SnTeSe₄ (C2/m) by optB88-vdW → formation energy -0.14 eV/atom
Sc₆SnTe₅ (C2/m) by r2SCAN+rVV10 → formation energy -1.23 eV/atom
GaAl2BSb4 (R3m) by r2SCAN+SOC → formation energy 0.02 eV/atom
witherite (BaCO₃) by HSE06 → formation energy -2.37 eV/atom [experiment: formation enthalpy = -2.527 eV/atom (witherite, 298 K)]
Pb₂V₂O₅(SeO₃)₂ (P-1) by revPBE → formation energy -1.43 eV/atom
Heusler Ni₂HfAl by r2SCAN+D3 → formation energy -0.65 eV/atom [experiment: formation enthalpy = -232.8 kJ/mol (high-temperature direct synthesis calorimetry)]
W2Si (P-31m) by AM05 → formation energy 0.57 eV/atom
PrSiS₃ (P2₁/c) by r2SCAN+rVV10 → formation energy -1.59 eV/atom
Au₅Sn (P-1) by r²SCAN → formation energy 0.01 eV/atom [experiment: Au5Sn (ζ′, hcp, R32): formation enthalpy = -34.8 kJ/mol]
MnIrAl₂ (I4/mmm) by r²SCAN → formation energy -0.71 eV/atom
In₃TeSeS (P3m1) by TM → formation energy -0.38 eV/atom
NiCu₂ (Cmcm) by PBEsol → formation energy 0.02 eV/atom
BaAg₂GaTe₄ (I-42m) by r2SCAN+rVV10 → formation energy -0.67 eV/atom
NiPd₃ (Pmm2) by r²SCAN → formation energy 0.05 eV/atom
1T-PtTe₂ by rev-vdW-DF2 → formation energy -0.38 eV/atom [experiment: formation enthalpy = -0.28 eV/atom (powder, 298.15 K, calorimetry)]
SrNiAl₉ (P6₃/mmc) by r²SCAN → formation energy -0.26 eV/atom
Cu10AlIn (P-62m), 1 + 1 superlattice by PBEsol → formation energy -0.05 eV/atom
Ca₂Au₉Zn₃ (C222) by r²SCAN → formation energy -0.48 eV/atom
TmRhIn (P-62m) by r²SCAN → formation energy -0.86 eV/atom
rock-salt CsF (Fm-3m) by r²SCAN → formation energy -2.86 eV/atom [experiment: formation enthalpy = -554.7 kJ/mol, or -2.875 eV/atom (B1, 298.15 K)]
Y₂GaGe (Amm2) by PET-MAD-S 1.6 (machine-learned potential) → formation energy -0.92 eV/atom
NiIrGe₂ (P2₁/m) by r²SCAN → formation energy -0.15 eV/atom
Sc₃Zr₈ (C2/m) by r²SCAN → formation energy 0.06 eV/atom
Nb2Ni9Al (P4/mmm) by r²SCAN → formation energy -0.30 eV/atom
Mg₂GaSbO₆ (R3) by r²SCAN → formation energy -2.29 eV/atom
Mn₃Zr₃S₈ (R-3m) by r²SCAN → formation energy -1.50 eV/atom
Cu3Cr4(PO4)6 (P-1) by r2SCAN+U → formation energy -2.22 eV/atom
Ta3Sb(PO4)6 (R3) by r²SCAN → formation energy -2.55 eV/atom
Ca₃GaSb₃ (Pnma) by r2SCAN+rVV10 → formation energy -0.99 eV/atom
TiW₂TaC₄ (P2/m) by rSCAN (remark: doubtful: it includes the strain energy of another functional's geometry) → formation energy -0.42 eV/atom
La5Pd2Ge5 (C2/m) by r²SCAN → formation energy -0.91 eV/atom
LiAgB₂S₄ (I-4) by PBEsol → formation energy -0.58 eV/atom